DFT results

When chalcopyrite CuAlS2 (I-42d) is calculated with r2SCAN, the minimum directional electron effective mass is 0.335 m_0, the m*e along the heaviest axis is 0.616 m_0, the conduction-band density of states effective mass is 0.539 m_0, the splitting between the lowest and next conduction bands at the conduction band minimum is 0.02 eV, the hole effective mass in the lightest direction is 1.136 m_0 and the highest hole effective mass in any crystal direction is 1.846 m_0. Experiment gives it an electron mass of 0.12 m_e (single crystal, exciton reflectivity analysis) and a hole mass of 1.1 m_e (single crystal, heavy holes, topmost valence band V1, from exciton translation mass 1.0-1.3, exciton reflectivity analysis).
We ran r2SCAN on TaZr3CN3 (Pm-3m) and found that its heat of formation is -1.47 eV/atom.
When MnO2 (P42nm) is calculated with PBEsol+U, the largest local magnetic moment (spin contribution) is 2.827 μB. In experiments on MnO2 (P42/mnm), the ordered moment is 2.34 μB (for Mn).
We ran r2SCAN on Cs2GeCl4 (Pnma) and found that its clamped-ion permittivity ε∞ computed with the r2SCAN functional is 3.09.
When GaAlN2 (R3m) is calculated with GLLB-SC, the harmonic average of the effective mass of holes over crystal directions is 0.554 m_0.
When Cu2O5S (C2/m) is calculated with r²SCAN+rVV10, the transport spin polarization for the optimal current direction is 0.0 %, the maximum altermagnetic spin splitting is 0.00 eV, the average AM spin splitting is 0.000 eV and the E(lowest non-altermagnetic order) − E(lowest altermagnetic order) is -5.2 meV per magnetic atom.
We ran r2SCAN on KBaRuO4 (I4mm) and found that its ρ is 5.50 g/cm³, its E_hull (compound itself excluded from the hull) is 11 meV/atom and its cohesive energy is 4.84 eV/atom.
We ran PET-OMat-S+D3(BJ) (machine-learned potential) on a 2D sheet of ordered Sn0.5Ge0.5Sb2Se4 (Cm) (layer count 2) and found that its cleavage energy Ecl is 0.44 J/m².
We ran r²SCAN+U on V3Ba2Rb2F12 (R-3m) (remark: the magnetic order is undecided) and found that its total magnetic moment per atom is 0.00 μB per atom.
When BiNiSc (F-43m) (temperature: 300) is calculated with Boltzmann equation in PET-OMat (on a structure that the potential relaxed and DFT didn't), the phonon mean free path at 50% cumulative lattice thermal conductivity at room temperature (BTE, machine-learning potential) is 60.4 nm.
When rock-salt CaTe (Fm-3m) is calculated with PBE0@PBE, the calculated band-gap energy is 2.99 eV. When it is measured, the optical gap is 4.1 eV.
We ran PBEsol on Nb2VCN2 (I4/mmm) and found that its elastic tensor component C33 is 389.7 GPa, its elastic tensor component C44 is 115.1 GPa, its direction-averaged Drude plasma frequency is 7.454 eV, its intraband plasma energy for polarisation parallel to the basal plane is 8.393 eV, its c-axis Drude plasma frequency is 5.078 eV and its ρ × λ (directional average) is 5.618 10⁻¹⁶ Ω m².
When SrAcS2F (P4/nmm) is calculated with HSE06, the calculated band-gap energy is 2.94 eV.
We ran PET-OMAD-S (machine-learned potential) on trigonal Mg3Sb2 (remark: without LO-TO splitting) and found that its highest phonon wavenumber at q = 0 (without LO–TO splitting) is 243 cm⁻¹.
We ran r2SCAN on SnNi9 (P4/mmm) (remark: the magnetic order is undecided) and found that its largest site-resolved magnetic moment is 0.87 μB, its magnetization is 0.50 T, its magnitude of the spin polarisation P at the Fermi energy is 62 % and its magnetic energy difference ΔE = E_other − EFM (lowest-energy other order) is 0.0 meV per magnetic atom.
We ran rVV10 on a sheet of Sb4S3Se3 and found that its heat of formation is -0.25 eV/atom.
When NiBi2Se (R-3m) is calculated with r2SCAN, the heat of formation is -0.14 eV/atom.
We ran r2SCAN on Pd2ZnAl (Fm-3m) and found that its modulus of rigidity is 41 GPa and its Young's modulus E is 113 GPa.
We ran r2SCAN on WB2P4 (P63mc) and found that its modulus of rigidity is 130 GPa and its Young's modulus E is 307 GPa.
We ran r²SCAN+rVV10 on AlHSe (Pnnm) and found that its calculated smallest valence-to-conduction band separation at the same k-point is 3.62 eV.
When GeAsSe (Pnna) is calculated with r²SCAN, of the electrons alone, at long wavelengths, the birefringence is 0.398 and the refractive index n is 2.953.
We ran HSE06 on SnZnCu2Se3S (P1) and found that its total magnetic moment per atom is 0.00 μB per atom.
When LiC (Immm) is calculated with PBE, the modulus of rigidity is 28 GPa and the Young's modulus E is 70 GPa.
When Zr2NiS4 (Cm) is calculated with r2SCAN, the volume is 19.4 Å³/atom.
When Bi2LuO4Cl (P4/mmm) is calculated with r²SCAN+rVV10, the total magnetic moment per atom is 0.00 μB per atom.
When KZr3C2O2 (P3m1) (wavelength: 633, thickness: 10) is calculated with PBEsol, the b* is 4, the CIELAB chroma is 17, the solar absorptance of a flat surface is 59 %, the light transmittance τv of a layer of thickness 10 nm under daylight illumination is 59 %, the spectral width of the hyperbolic region is 0.93 eV and the reflectance difference between polarizations at 633 nm is 11 points.
We ran PBE on Ta3C2 (Fddd) and found that its calculated band-gap energy is 0.00 eV.
When Ga2La (P6/mmm) is calculated with PBE+rVV10L, the heat of formation is -0.72 eV/atom. In experiments on it, the formation enthalpy is -207 kJ/mol (298.15 K, liquid gallium solution calorimetry).
We ran r2SCAN on Sn4Co3Ta4 (P-43m) (NSP calculation) and found that its volume is 18.4 Å³/atom.
When Cs2MnVF6 (P4/mmm) is calculated with r²SCAN+U, the heat of formation is -3.03 eV/atom.
We ran PET-OMAD-S (machine-learned potential) on Cr6YGe6 (P6/mmm) (+0.5% [0001] uniaxial strain) and found that its volume is 13.9 Å³/atom.
When Sc3CoAg4O8 (R-3m) is calculated with the Bethe-Salpeter equation (on r²SCAN's bands), the lowest singlet exciton binding energy from the Bethe–Salpeter equation is 1.347 eV and the singlet–triplet energy gap ΔEST is 644.4 meV.